Mo2V2C3 (space group R3m); PBEsol+DMFT; electronic heat capacity coefficient γ: 11.914 mJ/(mol K²)
silver zinc gallium fluoride AgZnGaF$_6$ (space group P$\bar{3}$1c); r²SCAN; vibrational entropy (50 K): 30.6 J/(mol K); vibrational entropy (100 K): 81.0 J/(mol K); vibrational entropy (200 K): 173.7 J/(mol K); vibrational entropy (298 K): 244.8 J/(mol K); vibrational entropy (600 K): 388.8 J/(mol K); vibrational entropy (1000 K): 500.4 J/(mol K)
Nb$_3$Fe$_8$Ga intermetallic (space group P3m1); r²SCAN; energy above hull: 77 meV/atom; cohesive energy: 4.99 eV/atom; states at Fermi level: 0.76 per eV per atom; unenhanced Sommerfeld coefficient: 21.6 mJ/(mol K²); density: 8.22 g/cm³
wurtzite gallium(III) arsenide (GaAs) (space group P6$_3$mc); PET-OMAD-S (machine-learned potential); lowest optical phonon at the zone centre (negative if imaginary): 51.49 cm⁻¹; mean linear thermal expansion coefficient at 300 K: 3.612 10⁻⁶/K; thermal expansion coefficient across the c axis at 300 K: 3.883 10⁻⁶/K; thermal expansion coefficient along the c axis at 300 K: 3.070 10⁻⁶/K; mean Grüneisen parameter at 300 K: 0.410; heat capacity at constant pressure at 300 K: 46.76 J/(mol K) [expt.: GaAs (F-43m): linear thermal expansion coefficient = 6.03 10⁻⁶/K (300 K, handbook value), linear thermal expansion coefficient = 5.7 10⁻⁶/K (rounded guide value), Grüneisen parameter = 0.72 (298 K); GaAs (zincblende, F-43m): linear thermal expansion coefficient = 5.7 10⁻⁶/K, heat capacity = 50.6 J/(mol K) (300 K)]
Pd$_2$SnBi intermetallic (space group Pmmn); r²SCAN; energy above hull: 13 meV/atom; cohesive energy: 3.83 eV/atom; states at Fermi level: 0.47 per eV per atom; unenhanced Sommerfeld coefficient: 4.48 mJ/(mol K²); density: 10.52 g/cm³; formation energy with spin-orbit coupling: -0.362 eV/atom
YTiCu$_2$ intermetallic (space group P4/mmm); PBEsol+DMFT; electronic heat capacity coefficient γ: 18.988 mJ/(mol K²)
AgRb$_2$AsS$_4$ (space group P$\bar{1}$); r2SCAN+rVV10; isochoric heat capacity (50 K): 84.8 J/(mol K); isochoric heat capacity (100 K): 132.0 J/(mol K); isochoric heat capacity (200 K): 172.0 J/(mol K); isochoric heat capacity (298 K): 185.6 J/(mol K); isochoric heat capacity (600 K): 196.0 J/(mol K); isochoric heat capacity (1000 K): 198.4 J/(mol K)
Co$_2$Lu$_2$LaB$_2$O$_3$ (space group I4/mmm); PBEsol+DMFT; electronic heat capacity coefficient γ: 6.61 mJ/(mol K²)
IrCo$_5$Ni intermetallic (space group Cmcm); PBEsol+DMFT; electronic heat capacity coefficient γ: 69.951 mJ/(mol K²)
DyNi(SO4)(OH)3 (space group Pnma); r2SCAN+U; isochoric heat capacity (50 K): 31 J/(mol K); isochoric heat capacity (100 K): 78 J/(mol K); isochoric heat capacity (200 K): 146 J/(mol K); isochoric heat capacity (298 K): 191 J/(mol K); isochoric heat capacity (600 K): 257 J/(mol K); isochoric heat capacity (1000 K): 286 J/(mol K)
calcium nickel iron nitride Ca$_2$NiFeN$_2$ (space group Pmmm); r²SCAN; energy above hull: 29 meV/atom; cohesive energy: 4.58 eV/atom; states at Fermi level: 0.04 per eV per atom; unenhanced Sommerfeld coefficient: 0.60 mJ/(mol K²); density: 4.08 g/cm³
D0a Ni$_3$Mo, biaxial ε$_∥$ = -2.4%, (010) plane; PBEsol+DMFT; electronic heat capacity coefficient γ: 12.364 mJ/(mol K²)